{"formula": "Nb2RuC", "sg": "P63/mmc, No. 194", "xc": "DFT-PBEsol", "remark": "without LO-TO splitting", "highest phonon wavenumber at q = 0 (without LO–TO splitting) [cm^-1]": 648}
{"formula": "AuCu3-type ScGa3", "xc": "PET-OMAD-S (machine-learned potential)", "remark": "without LO-TO splitting", "highest phonon wavenumber at q = 0 (without LO–TO splitting) [cm^-1]": 246}
{"formula": "B3 BeS", "case": "+1.5% uniaxial strain along [111]", "xc": "PET-OMAD-S (machine-learned potential)", "remark": "without LO-TO splitting", "highest phonon wavenumber at q = 0 (without LO–TO splitting) [cm^-1]": 569}
{"formula": "AlBP2", "sg": "R3m", "xc": "DFT-PBEsol", "remark": "without LO-TO splitting", "highest phonon wavenumber at q = 0 (without LO–TO splitting) [cm^-1]": 707}
{"formula": "beta-K2CO3", "sg": "C2/c, No. 15", "xc": "DFT (r2SCAN)", "remark": "without LO-TO splitting", "highest phonon wavenumber at q = 0 (without LO–TO splitting) [cm^-1]": 1422}
{"formula": "TlInBr2", "sg": "Fm-3m", "xc": "r2SCAN+rVV10", "remark": "without LO-TO splitting", "highest phonon wavenumber at q = 0 (without LO–TO splitting) [cm^-1]": 95}
{"formula": "Sc2YN3", "sg": "Immm, No. 71", "xc": "DFT-PBEsol", "remark": "without LO-TO splitting", "highest phonon wavenumber at q = 0 (without LO–TO splitting) [cm^-1]": 549}
{"formula": "NaTlO2", "sg": "R-3m, No. 166", "xc": "DFT-PBEsol", "remark": "without LO-TO splitting", "highest phonon wavenumber at q = 0 (without LO–TO splitting) [cm^-1]": 422}
{"formula": "ZrTaCN", "sg": "P3m1, No. 156", "xc": "DFT-PBEsol", "remark": "without LO-TO splitting", "highest phonon wavenumber at q = 0 (without LO–TO splitting) [cm^-1]": 723}
{"formula": "berlinite (AlPO4)", "sg": "P3121, No. 152", "xc": "DFT (r2SCAN)", "remark": "without LO-TO splitting", "highest phonon wavenumber at q = 0 (without LO–TO splitting) [cm^-1]": 1229}
{"formula": "2H-SiC", "case": "+3% biaxial strain in the (0001) plane, other dimensions held", "xc": "DFT-PBEsol", "remark": "without LO-TO splitting", "highest phonon wavenumber at q = 0 (without LO–TO splitting) [cm^-1]": 796, "experiment": "unstrained SiC (3C (zinc blende), F-43m): highest zone-centre phonon 797.5 cm⁻¹ (292 K, FTIR reflectance)"}
{"formula": "TaZr2C2N", "sg": "P3m1, No. 156", "xc": "PET-OMAD-S (machine-learned potential)", "remark": "without LO-TO splitting", "highest phonon wavenumber at q = 0 (without LO–TO splitting) [cm^-1]": 623}
{"formula": "cubic LaH2", "case": "+1% biaxial strain in the (001) plane", "xc": "DFT-PBEsol", "remark": "without LO-TO splitting", "highest phonon wavenumber at q = 0 (without LO–TO splitting) [cm^-1]": 954}
{"formula": "MgAgAs-type LuNiSb", "xc": "DFT-PBEsol", "remark": "without LO-TO splitting", "highest phonon wavenumber at q = 0 (without LO–TO splitting) [cm^-1]": 196}
{"formula": "K2(BF4)F", "sg": "P21/c, No. 14", "xc": "r2SCAN+rVV10", "remark": "without LO-TO splitting", "highest phonon wavenumber at q = 0 (without LO–TO splitting) [cm^-1]": 1122}
{"formula": "γ-Mg2GeO4", "case": "+0.75% biaxial strain in the (001) plane", "xc": "DFT-PBEsol", "remark": "without LO-TO splitting", "highest phonon wavenumber at q = 0 (without LO–TO splitting) [cm^-1]": 734, "experiment": "unstrained Mg2GeO4 (Fd-3m): highest zone-centre phonon 777 cm⁻¹ (powder, Raman)"}
{"formula": "NaSCN", "sg": "Pmn21", "xc": "DFT (r2SCAN)", "remark": "without LO-TO splitting", "highest phonon wavenumber at q = 0 (without LO–TO splitting) [cm^-1]": 2085}
{"formula": "Rb2NiF6", "sg": "Fm-3m, No. 225", "xc": "DFT-PBEsol", "remark": "without LO-TO splitting", "highest phonon wavenumber at q = 0 (without LO–TO splitting) [cm^-1]": 635}
{"formula": "PdCuSn2", "sg": "P-3m1, No. 164", "xc": "DFT (r2SCAN)", "remark": "without LO-TO splitting", "highest phonon wavenumber at q = 0 (without LO–TO splitting) [cm^-1]": 215}
{"formula": "SnGeSi4", "sg": "I-4m2", "case": "+1.5% biaxial strain in the (001) plane", "xc": "DFT-PBEsol", "remark": "without LO-TO splitting", "highest phonon wavenumber at q = 0 (without LO–TO splitting) [cm^-1]": 449}
{"formula": "InAlN2", "sg": "P3m1, No. 156", "xc": "DFT-PBEsol", "remark": "without LO-TO splitting", "highest phonon wavenumber at q = 0 (without LO–TO splitting) [cm^-1]": 707}
{"formula": "AgAl5", "sg": "P2/m, No. 10", "xc": "EAM (force field)", "remark": "without LO-TO splitting", "highest phonon wavenumber at q = 0 (without LO–TO splitting) [cm^-1]": 284}
{"formula": "TaNbC2", "sg": "P-3m1", "xc": "DFT-PBEsol", "remark": "without LO-TO splitting", "highest phonon wavenumber at q = 0 (without LO–TO splitting) [cm^-1]": 622}
{"formula": "cubic BaSnO3", "sg": "Pm-3m, No. 221", "case": "at 5 GPa", "xc": "DFT-PBEsol", "remark": "without LO-TO splitting", "highest phonon wavenumber at q = 0 (without LO–TO splitting) [cm^-1]": 657, "experiment": "BaSnO3 (cubic perovskite, Pm-3m): highest zone-centre phonon 723 cm⁻¹ (single crystal, LO3 mode, flux-grown, far-IR spectroscopy)"}